Calculations on B$_7$C$_{10}$N$_3$ (space group P-4m2) with r2SCAN meta-GGA yield a formation energy of -0.21 eV/atom. With r2SCAN meta-GGA, we obtain for Sr$_2$AgPI$_2$ (space group P6$_3$/mmc) an average volume per atom of 34.2 Å3/atom. With DFT (PBEsol), we obtain for Ca$_3$Sb$_2$ (space group P-3m1) a lowest zone-center optical phonon frequency (negative if imaginary) of 80.50 cm^-1, a Tr(κ$_L$)/3 at 300 K of 2.212 W/(m·K), a phonon thermal conductivity perpendicular to the c-axis at 300 K of 2.245 W/(m·K), a lattice contribution to the c-axis thermal conductivity at 300 K of 2.146 W/(m·K) and a Tr(κ$_L$)/3 at 300 K with zero isotopic mass variance of 2.225 W/(m·K). Calculations on the $\mathrm{V_{Al}}$ (q = 0) defect (site 6 of 6) in Al$_3$PAs$_2$ (space group P3m1) (36-atom host supercell) with DFT-LDA yield a calculated largest energy gap near the Fermi level of 0.802 eV and a calculated HOMO-LUMO energy gap ΔE$_{HL}$ of 0.000 eV. Calculations on CsAc2CuSe4 (space group Cmcm) (compare: mixture) with PBEsol against the same mixture yield an E(compound) − E(competing-phase mixture) in PBEsol of 15 meV atom⁻¹. With DFT (PBE), we obtain for TiMo$_2$ (space group I4/mmm) an average volume per atom of 15.9 Å3/atom. Calculations on AlB2-type ScB$_2$ with DFT (PBE) yield an average volume per atom of 10.1 Å3/atom. As measured, it has a volume of 10.08 Å³/atom (diffraction). With r2SCAN meta-GGA, we obtain for BaAu$_4$Sn$_{12}$ (space group Im-3) a calculated E$_g$ of 0.00 eV. With PET-OMAD-S+D3(BJ) (machine-learned potential), we obtain for a sheet of InGaSeTe (space group R3m) (3 layers) an energy of cleavage of 0.50 J/m². With r2SCAN+D3, we obtain for BiSbTe3 (space group R3m) a ρ$_{calc}$ of 6.99 g/cm³ and an energy relative to the most stable decomposition products of 0 meV atom⁻¹. Calculations on BaYCuCoO$_5$ (space group P4mm) with r2SCAN meta-GGA yield a ρ$_{calc}$ of 6.28 g/cm³, an energy relative to the most stable decomposition products of 14 meV atom⁻¹ and an E$_{coh}$ per atom of 5.51 eV/atom. Calculations on insoluble anhydrite (CaSO$_4$) with DFT (PBEsol) yield a bulk modulus B$_0$ of 66 GPa. As measured, it has a bulk modulus of 54.9 GPa (295 K, Voigt-Reuss-Hill average of measured elastic constants). With r2SCAN meta-GGA, we obtain for NiCuSn$_2$ (space group P-3m1) (in the AuCuSn$_2$ lattice) a bulk resistivity × MFP, basal plane of 9.309 10⁻¹⁶ Ω m² and a ρλ figure of merit for c-axis transport of 13.87 10⁻¹⁶ Ω m². With DFT (PBEsol), we obtain for C15 ZrMo2 (space group Fd-3m) an average volume per atom of 17.8 Å3/atom. Measurements on it find a volume of 17.92 Å³/atom (diffraction). With r2SCAN meta-GGA, we obtain for Na$_2$CaO$_2$ (space group C2/c) a ρ$_{calc}$ of 2.51 g/cm³ and an E$_{coh}$ per atom of 3.96 eV/atom. Calculations on Ba$_2$Pt$_2$Sn (space group Fdd2) with r2SCAN meta-GGA yield a magnetization M of 0.00 μB per atom. Calculations on Ca$_3$LuPd$_4$ (space group Im-3m) with r2SCAN, quasi-harmonic to first order yield a mean linear thermal expansion coefficient at 300 K from r2SCAN of 18.2 ppm/°C, an average Grüneisen parameter at 300 K (r2SCAN) of 2.00 and an α$_V$ B$_T$ (300 K, r²SCAN) of 3.85 MPa/K. Calculations on Ag$_3$Rh (space group Pm-3m) with PET-OMAD-S (machine-learned potential) yield an arithmetic mean of the Voigt and Reuss shear moduli of 35.30 GPa, an E$_{VRH}$ of 97.99 GPa, a maximum zone-centre phonon frequency ω$_{max}$ of the modelled cell of 198.4 cm^-1, a mixing energy relative to Rh and Ag in the Fm-3m structure of 255.1 meV atom⁻¹, a Voigt-Reuss-Hill Poisson ratio ν$_{VRH}$ of 0.388 and a polycrystalline longitudinal sound velocity of 4.148 km s⁻¹. Calculations on W$_2$Fe$_3$Co (space group P6$_3$/mmc) with DFT (PBEsol) yield a magnetization M of 0.52 μB per atom. With DFT (PBEsol), we obtain for Cs4H3F (space group Pm-3m) a m$_h$* (harmonic average over directions) of 0.568 m_0, an arithmetic mean of the Voigt and Reuss shear moduli of 8.56 GPa, an E$_{VRH}$ of 21.16 GPa, a maximum zone-centre phonon frequency ω$_{max}$ of the modelled cell of 506.6 cm^-1, a mixing energy relative to CsF and CsH in the Fm-3m structure of 5.087 meV atom⁻¹ and a Voigt-Reuss-Hill Poisson ratio ν$_{VRH}$ of 0.235. Calculations on V$_2$Be$_3$Ge (space group P6$_3$/mmc) with r2SCAN meta-GGA yield an average volume per atom of 10.5 Å3/atom. With r2SCAN meta-GGA, we obtain for W$_3$FeB$_4$ (space group Pmm2) a ρ$_{calc}$ of 13.63 g/cm³, an E$_{coh}$ per atom of 6.99 eV/atom and a DOS at the Fermi level of 0.25 per eV per atom. Calculations on Zr$_2$TiSnTe$_8$ (space group P2/m) (+3% axial strain in the [100] direction) with PBE+D3(BJ) yield a calculated E$_g$ of 0.00 eV. With r2SCAN+rVV10, we obtain for LaLuO$_2$Te (space group P4/nmm) a magnetization M of 0.00 μB per atom.